When Mg₄Na (space group P2₁/m, monoclinic) is calculated with DFT (r2SCAN), the atomic volume is 25 A^3/atom.
We ran r2SCAN+U on PtNiCa₂O₆ (space group P2₁/c, monoclinic) and found that its Fermi-level density of states is 0.42 per eV per atom.
When RhLa₂Si (space group R3m, rhombohedral) is calculated with r2SCAN+rVV10, the mean net atomic charge of La from Bader analysis is 1.01 e, the mean net atomic charge of Rh from Bader analysis is -1.38 e and the mean net atomic charge of Si from Bader analysis is -0.64 e.
When the I4₁md NbAs(101)/P6₃/mmc Lu(0001) interface is calculated with r2SCAN+rVV10, the work of interfacial separation is 3.93 J m-2, the closest atomic contact across the interface is 2.62 angstrom and the work function of NbAs minus that of Lu is 1.78 eV.
We ran r2SCAN+rVV10 with HSE06 band edges on N substituting for S in ordered Mg₀.₂₅Cd₀.₇₅S (space group P-43m, cubic) (in the growth limit that most favours this defect) and found that its charge-state +2 formation energy (EF at the VB maximum) is 2.51 eV, its charge-state 0 formation energy (EF at the VB maximum) is 3.35 eV and its charge-state -1 formation energy (EF at the VB maximum) is 4.17 eV.
When perovskite KMgF3 (space group Pm-3m) is calculated with BEEF-vdW, the rigidity modulus μ of the isotropic aggregate is 42.1 GPa, the polycrystalline Young's modulus E is 103 GPa, the Poisson coefficient ν in the isotropic approximation is 0.226, the elastic modulus C11 is 115 GPa, the elastic modulus C12 is 36.9 GPa and the elastic modulus C13 is 36.9 GPa. As measured, it has a shear modulus of 48.8 GPa, a Poisson's ratio of 0.234 (perovskite, single crystal, 298 K, Hill average of single-crystal constants, ultrasonic pulse), a C11 of 138 GPa and a C12 of 44.1 GPa (298 K, ultrasonic pulse superposition).
When CaTe (space group P63/mmc) is calculated with r2SCAN+rVV10, without spin-orbit coupling, averaged at 300 K, over all directions, the mean hole effective mass mh* is 0.39 m_0.
We ran r2SCAN+rVV10 on Rb₂GeCl₆ (space group Fm-3m, cubic) and found that its electron density-of-states effective mass is 0.51 m_0, its effective DOS Nc (T = 300 K) is 9.2e+18 per cm³, its gap to the next-higher conduction band is 4.31 eV, its effective hole mass is 2.0 m_0, its m*_DOS,h is 7.6 m_0 and its valence band effective density of states Nv at 300 K is 5.2e+20 per cm³.
When PtIr₆Rh (space group P4/mmm, tetragonal) is calculated with DFT (r2SCAN), the 400–700 nm absorption cross section per volume of a sphere in water in the small-particle limit is 6.9 μm²/μm³ and the 700–1350 nm absorption cross section per volume of a sphere in water in the small-particle limit is 1.7 μm²/μm³.
When SrCu₄TiO₁₇P₄ (space group P42₁2, tetragonal) is calculated with r2SCAN+U, the Cu quadrupolar coupling magnitude is 71.2 MHz, the highest NQR transition frequency for Cu is 35.6 MHz, the principal component of the electric field gradient at the titanium site is 0.58 ×10²¹ V/m², the quadrupole asymmetry parameter for titanium is 0.00, the Ti quadrupolar coupling magnitude is 3.43 MHz and the highest NQR transition frequency for Ti is 0.736 MHz.
We ran r2SCAN+rVV10 on C10H8Ag3ClN2O4S2 (space group C2/c) and found that its ΔEf is 0.0 eV atom⁻¹.
When Hf4NiCuSb2 (space group Pm) is calculated with DFT (r2SCAN), the principal component of the electric field gradient at the nickel site is -4.67 ×10²¹ V/m², the quadrupole asymmetry parameter for nickel is 0.07, the Ni quadrupolar coupling magnitude is 18.3 MHz, the highest NQR transition frequency for Ni is 9.16 MHz, the principal component of the electric field gradient at the copper site is -3.76 ×10²¹ V/m² and the quadrupole asymmetry parameter for copper is 0.23.
We ran DFT (r2SCAN) on TiBaO₃ (space group P2₁/m, monoclinic) and found that its average QTAIM atomic volume of Ba is 26.9 Å^3, its average QTAIM atomic volume of Ti is 7.8 Å^3 and its average QTAIM atomic volume of O is 17.8 Å^3.
When Al substituting for Zn next to Al substituting for Zn in ZnGaInO₄ (space group P2/m, monoclinic) (alloy with ordered site occupancy) is calculated with DFT (r2SCAN), the complex binding energy for Al_Zn[+] + Al_Zn[+] -> (Al_Zn–Al_Zn)[2+] (positive if bound) is -0.43 eV.
When Bi₂SmO₄Br (space group P4/mmm, tetragonal) (T = 300 K) is calculated with DFT (r2SCAN), the phononic part of the thermal conductivity is 6.9 W m⁻¹ K⁻¹, the lattice thermal conductivity κ_pure of isotopically pure material is 6.9 W m⁻¹ K⁻¹, the lattice thermal conductivity at a grain size of 100 nm is 4.7 W m⁻¹ K⁻¹, the phonon thermal diffusivity Dph is 3.4 mm²/s, the ρc_v is 2.00 MJ/(m³ K) and the anharmonic phonon line width in % of frequency (heat-capacity-weighted average) is 2.8.
When CuAlPo2 (space group I-42d) is calculated with r2SCAN+rVV10, the atomic volume is 30 A^3/atom.